Simulation summary

When hexagonal CsHoS₂ in P6₃/mmc is calculated with r2SCAN+rVV10, the mass density is 5.34 g/cc and the ΔE vs. competing phases is -106 meV atom⁻¹.
We ran DFT-r2SCAN on tetragonal Y₂ZrO₄Te in P4/mmm and found that its net magnetization is 0.0 μB per atom.
We ran DFT-PBEsol on tetragonal LiIn₃Bi in P4mm (compare: mixture) and found that its PBEsol equilibrium volume is 24.57 A^3/atom and its E_form at the PBEsol level is -0.158 eV/atom.
We ran DFT-r2SCAN on orthorhombic ordered K₀.₅Na₀.₅N₃ in Cmme and found that its static dielectric constant ε0 is 7.
We ran DFT-HSE06 on monoclinic MgAl₂SiN₄ in Pc and found that its computed band-gap energy is 5.4 eV.
We ran DFT-r2SCAN on cubic AuIn₂ in Fm-3m ((001)-plane biaxial strain: -3%, cell clamped out of plane) and found that its density of states N(E) averaged over approximately EF ± 0.2 eV is 0.297 states/eV per atom, its average vF is 12.63 10⁵ m/s and its mean biaxial stress (tension positive) is -5.620 GPa.
When cubic SrHfF₆ in Fm-3m is calculated with DFT-r2SCAN, the mass density is 3.66 g/cc, the ΔE vs. competing phases is 51 meV atom⁻¹ and the E_coh per atom is 5.81 eV/atom.
When monoclinic NaAsSe₂ in C2/c is calculated with DFT-HSE06, the computed minimum direct band gap is 1.77 eV. In experiments on NaAsSe2 (gamma, monoclinic Pc), the band gap is 1.87 eV (powder, 300 K, diffuse reflectance).
We ran DFT-PBEsol on VZrTiN3 in I4mm and found that its lowest zone-centre optic mode frequency (negative when imaginary) is 165.1 1/cm.
We ran DFT-HSE06 on In2TeS in R3m and found that its computed minimum direct band gap is 0.94 eV.
We ran PET-OMat-S (machine-learned potential) on cubic disodium telluride in Fm-3m ([001] axis strained by -3%, remaining dimensions unchanged) and found that its E_strained − E_unstrained is 2.969 meV atom⁻¹ and its uniaxial stress (tension positive) is -0.996 GPa.
When 2H-carborundum is calculated with DFT-PBEsol, the polycrystalline shear modulus in the Voigt-Reuss-Hill approximation is 185.3 GPa, the Hill Young's modulus EH is 434.9 GPa, the elastic tensor component C11 is 504.4 GPa, the elastic tensor component C12 is 109.9 GPa and the elastic tensor component C13 is 55.50 GPa. In the lab, SiC (phase not stated) shows a shear modulus of 170 GPa (polycrystal, 298 K) and a Young's modulus of 400 GPa (fiber).
When monoclinic CoAlV₂O₈ in Cm is calculated with DFT-r2SCAN (remark: without LO-TO splitting), the ω_max(Γ) is 978 1/cm.
We ran r2SCAN+rVV10 on CsMn2P2 in I4/mmm and found that its bulk elastic modulus is 34 GPa.
We ran DFT-PBEsol on L11 PtCu in R-3m (under biaxial strain of +1% in the (0001) plane) and found that its lattice strain Δd/d0 of the (0001) planes is -0.835 %.
When ε-TiH2 in I4/mmm (at 9 GPa) is calculated with PET-OMAD-S (machine-learned potential), the cell volume per atom is 7 A^3/atom. As measured, TiH2 (I4/mmm) at ambient pressure has a volume of 7.25 Å³/atom (diffraction).
When BaBiO2I in C2/m is calculated with r2SCAN+rVV10, the mass density is 6.81 g/cc, the ΔE vs. competing phases is 18 meV atom⁻¹ and the E_coh per atom is 4.43 eV/atom.
We ran DFT (LDA) on monoclinic YScTa₂O₈ in P2 and found that its mh* (harmonic average over directions) is 1.964 mₑ.
We ran DFT-PBE on a (010) slab of monoclinic ordered Cd₀.₇₅Hg₀.₂₅S₀.₅Se₀.₅ in Cm (film 8.6 angstroms in thickness) and found that its CBM depth below vacuum is 4.4 eV.
We ran r2SCAN, from the optical spectrum on rhombohedral CaYS₂ in R-3m and found that its plasma frequency ωp of the free electrons is 4.68 eV.
We ran DFT-PBE on orthorhombic VCoB₃ in Cmcm and found that its formation energy is -0.6 eV/atom.
We ran DFT (LDA) on a neutral vacancy on the Ga sublattice in cubic LiGa in Fd-3m (Li-rich limit, 32-atom supercell) (remark: doubtful: it includes the strain energy of another functional's geometry) and found that its energy of formation is 0.0 eV.
We ran DFT-PBEsol on B2 cobalt monoaluminide and found that its lattice parameter a is 2.823 Å, its mass density is 6.345 g/cc and its ⟨dNN⟩ is 2.444 Å. In experiments on it, a = 2.854 Å (β) and the density is 6.14 g/cm³ (B2, from lattice parameters).
We ran MACE-MPA-0 (machine-learned potential) on YPd2Si2 in I4/mmm and found that its cell volume per atom is 17 A^3/atom.